DFT results

## Sr2PdGa3 intermetallic in P-6m2
r²SCAN results
energy above hull: 27 meV/atom
cohesive energy: 3.34 eV/atom
states at Fermi level: 0.64 per eV per atom
unenhanced Sommerfeld coefficient: 9.00 mJ/(mol K²)
density: 5.38 g/cm³

## Ca2NiIrSb2 (calcium nickel iridium antimonide) in Ibam
r²SCAN results
energy above hull: 95 meV/atom
cohesive energy: 4.18 eV/atom
states at Fermi level: 0.43 per eV per atom
unenhanced Sommerfeld coefficient: 6.06 mJ/(mol K²)
density: 7.12 g/cm³
formation energy with spin-orbit coupling: -0.671 eV/atom

## Y3PdCu2Al3 intermetallic in P-62m
r²SCAN results
energy above hull: 21 meV/atom
cohesive energy: 4.50 eV/atom
states at Fermi level: 0.76 per eV per atom
unenhanced Sommerfeld coefficient: 16.11 mJ/(mol K²)
density: 5.52 g/cm³

## Ti4Co6Rh2In3Ga in R-3m, double counting: fixed, bands: r2scan, kelvin: 600
r2SCAN+DMFT at 600 K with a fixed double counting results
magnetic ions' share of the states at the poorer edge of the gap by DMFT, taken as 0 if there is no gap or a wide band sets it: 0.00 %
electronic heat capacity coefficient by DMFT: 80 mJ/(mol K²)

## Pt4Ag5 intermetallic in Cm
r²SCAN results
energy above hull: 50 meV/atom
cohesive energy: 4.14 eV/atom
states at Fermi level: 0.67 per eV per atom
unenhanced Sommerfeld coefficient: 14.22 mJ/(mol K²)
density: 15.01 g/cm³
formation energy with spin-orbit coupling: -0.015 eV/atom

## Sr2Au4In3Ga intermetallic in P-4m2
r²SCAN results
energy above hull: 45 meV/atom
cohesive energy: 3.33 eV/atom
states at Fermi level: 0.43 per eV per atom
unenhanced Sommerfeld coefficient: 10.1 mJ/(mol K²)
density: 9.43 g/cm³
formation energy with spin-orbit coupling: -0.608 eV/atom

## Sc2CoAuGa4 intermetallic in Amm2
r²SCAN results
energy above hull: 50 meV/atom
cohesive energy: 4.00 eV/atom
states at Fermi level: 0.39 per eV per atom
unenhanced Sommerfeld coefficient: 7.36 mJ/(mol K²)
density: 7.88 g/cm³
formation energy with spin-orbit coupling: -0.571 eV/atom

## AgCuGa2O4 (silver copper gallium oxide) in P-6m2
r²SCAN results
vibrational entropy (50 K): 13.6 J/(mol K)
vibrational entropy (100 K): 46.4 J/(mol K)
vibrational entropy (200 K): 113.6 J/(mol K)
vibrational entropy (298 K): 169.6 J/(mol K)
vibrational entropy (600 K): 290.4 J/(mol K)
vibrational entropy (1000 K): 388.0 J/(mol K)

## MnAl in Pm-3m, +0.75% uniaxial strain along [111]
PBEsol+DMFT results
electronic heat capacity coefficient γ: 44.06 mJ/(mol K²)

## MgZrZn6 intermetallic in Amm2
r²SCAN results
energy above hull: 57 meV/atom
cohesive energy: 2.21 eV/atom
states at Fermi level: 0.32 per eV per atom
unenhanced Sommerfeld coefficient: 6.08 mJ/(mol K²)
density: 6.60 g/cm³

## Sc5Ni2Al4 intermetallic in Pbam
r²SCAN results
energy above hull: 0.0 meV/atom
cohesive energy: 4.55 eV/atom
states at Fermi level: 0.60 per eV per atom
unenhanced Sommerfeld coefficient: 15.4 mJ/(mol K²)
density: 3.82 g/cm³

## WC-type MoP
PBEsol+DMFT results
electronic heat capacity coefficient γ: 1.996 mJ/(mol K²)
experimental value: Sommerfeld coefficient 2.38 mJ/(mol K²) (from the heat capacity, on a single crystal)

## Ti4Sn2N (titanium tin nitride) in Pbam
r²SCAN results
energy above hull: 69 meV/atom
cohesive energy: 5.10 eV/atom
states at Fermi level: 0.84 per eV per atom
unenhanced Sommerfeld coefficient: 13.79 mJ/(mol K²)
density: 6.30 g/cm³
formation energy with spin-orbit coupling: -0.805 eV/atom

## Cu6AuGe (copper gold germanide) in P-6m2
r²SCAN results
energy above hull: 13 meV/atom
cohesive energy: 3.84 eV/atom
states at Fermi level: 0.30 per eV per atom
unenhanced Sommerfeld coefficient: 5.68 mJ/(mol K²)
density: 10.61 g/cm³
formation energy with spin-orbit coupling: -0.015 eV/atom

## rock-salt LiH
PBEsol results
remark: doubtful
mean linear thermal expansion coefficient at 300 K: 27.17 10⁻⁶/K
mean Grüneisen parameter at 300 K: 1.087
heat capacity at constant pressure at 300 K: 27.36 J/(mol K)
entropy at 298.15 K: 17.650 J/(mol K)
experimental value: linear thermal expansion coefficient 36.5 10⁻⁶/K (300 K, quoted in Table 2), heat capacity 27.9 J/(mol K) (298.15 K), standard entropy 20 J/(mol K) (298.15 K)

## CrP (chromium phosphide), thin (100)-oriented layer, about 9 Å thick, with Mo for the outermost Cr
PBEsol+DMFT results
electronic heat capacity coefficient γ: 6.018 mJ/(mol K²)

## Y4IrAg in F-43m
r²SCAN results
energy above hull: 12 meV/atom
cohesive energy: 4.91 eV/atom
states at Fermi level: 0.96 per eV per atom
unenhanced Sommerfeld coefficient: 13.56 mJ/(mol K²)
density: 7.05 g/cm³
formation energy with spin-orbit coupling: -0.490 eV/atom

## Ru5Ni intermetallic in P4/mmm
PBEsol+DMFT results
electronic heat capacity coefficient γ: 22.380 mJ/(mol K²)

## Zr3V3C (zirconium vanadium carbide) in Fd-3m
PBEsol+DMFT at 600 K with a fixed double counting results
magnetic ions' share of the states at the poorer edge of the gap by DMFT, taken as 0 if there is no gap or a wide band sets it: 0.00 %
electronic heat capacity coefficient by DMFT: 21.98 mJ/(mol K²)

## V2CrS4Se2 in P3m1, +2.25% biaxial strain in the (0001) plane
PBEsol+DMFT results
electronic heat capacity coefficient γ: 29.088 mJ/(mol K²)

## Ti2Te2S in P2_1/m
r²SCAN results
energy above hull: 47 meV/atom
cohesive energy: 4.48 eV/atom
states at Fermi level: 0.44 per eV per atom
unenhanced Sommerfeld coefficient: 5.15 mJ/(mol K²)
density: 5.42 g/cm³
formation energy with spin-orbit coupling: -1.104 eV/atom

## Sr2PtGa2 intermetallic in C2/m
r²SCAN results
energy above hull: 55 meV/atom
cohesive energy: 3.70 eV/atom
states at Fermi level: 0.62 per eV per atom
unenhanced Sommerfeld coefficient: 7.35 mJ/(mol K²)
density: 6.31 g/cm³
formation energy with spin-orbit coupling: -0.691 eV/atom

## BaLa2Au6 intermetallic in P6/mmm
r²SCAN results
energy above hull: 36 meV/atom
cohesive energy: 4.21 eV/atom
states at Fermi level: 0.59 per eV per atom
unenhanced Sommerfeld coefficient: 12.60 mJ/(mol K²)
density: 11.6 g/cm³
formation energy with spin-orbit coupling: -0.833 eV/atom

## V3NiAu in I4mm
r²SCAN results
energy above hull: 45 meV/atom
cohesive energy: 4.55 eV/atom
states at Fermi level: 0.82 per eV per atom
unenhanced Sommerfeld coefficient: 9.60 mJ/(mol K²)
density: 10 g/cm³
formation energy with spin-orbit coupling: -0.142 eV/atom